Calculated properties

NiPt (space group Pmma), (201) surface by r²SCAN => work function 4.96 eV
cubic AgPt6Sb (space group Fm-3m) by r²SCAN => absorption of a small sphere in water (400 to 700 nm) 12 μm²/μm³, absorption of a small sphere in water (700 to 1350 nm) 3.7 μm²/μm³
trigonal Zn2CaP2 (space group P-3m1) by GGA-PBE => volume 19.4 Å³ per atom; vs experiment: volume = 19.31 Å³/atom (diffraction)
Fm-3m Cu(100) on Fm-3m PrN(100) by r2SCAN+rVV10 (remark: this method failed a lab check: work of separation) => work of separation 1.72 J/m²
tetragonal Ni6MnAs (space group P4/mmm) by r²SCAN => width of hyperbolic range 0.00 eV, mean interband ε2 from 800 to 2500 nm 44
monoclinic MoFe2Te6 (space group C2/m) by r2SCAN+rVV10 => density 7.583 g/cm³, mean distance to the nearest neighbour 2.531 Å, lattice constant a 14.56 Å, lattice constant b 3.652 Å, lattice constant c 8.563 Å, β of the conventional cell 110.6 °
HfO2 (111) (baddeleyite structure) with a Cu (111) overlayer by r2SCAN+rVV10 => spacing 1.64 Å
ZnHgSeTe (space group Cm) by SevenNet-l3i5 (machine-learned potential) => highest zone-centre vibration of the computed cell 183.8 cm⁻¹
monoclinic Y4C7 (space group P21/c), nitrogen substitutional on carbon, Wyck. 4e, frac. coords 0.21 0.12 0.95, defect's lowest-energy growth limit by r2SCAN with HSE06 band edges => formation energy with Fermi level at valence band top (charge +1) -1.08 eV, formation energy with Fermi level at valence band top (charge 0) 0.09 eV
marcasite-type osmium ditelluride by r²SCAN => strongest Raman line 155 cm-1, strongest Raman line percent of area 75, strongest Raman line efficiency 21000 ×10⁻⁹ per cm per sr, total Raman efficiency 28000 ×10⁻⁹ per cm per sr, mean electronic permittivity 16.33
tetragonal AlGaRh2Fe2Ti2 (space group P-4m2) by r²SCAN => energy above hull 30 meV/atom, cohesive energy 5.16 eV/atom, density 8.14 g/cm³
Na3As-type trilithium phosphide by r2SCAN with spin–orbit coupling (remark: The undoped crystal's own electrons and holes change the coefficient by 10 μV/K or more up to 10¹⁸ per cm³ at 900 K, and the second set's often at heavier doping and lower temperature too. Those values hang on the gap, and on giving electrons and holes the same relaxation time. r2SCAN usually makes a gap too narrow. HSE06 gives these bands a gap of 1.28 eV) => undoped conductivity over relaxation time (a, 600 K) 0.00019 ×10¹⁸ per Ω m s, undoped conductivity over relaxation time (a, 900 K) 0.012 ×10¹⁸ per Ω m s, undoped conductivity over relaxation time (c, 600 K) 0.00021 ×10¹⁸ per Ω m s, undoped conductivity over relaxation time (c, 900 K) 0.013 ×10¹⁸ per Ω m s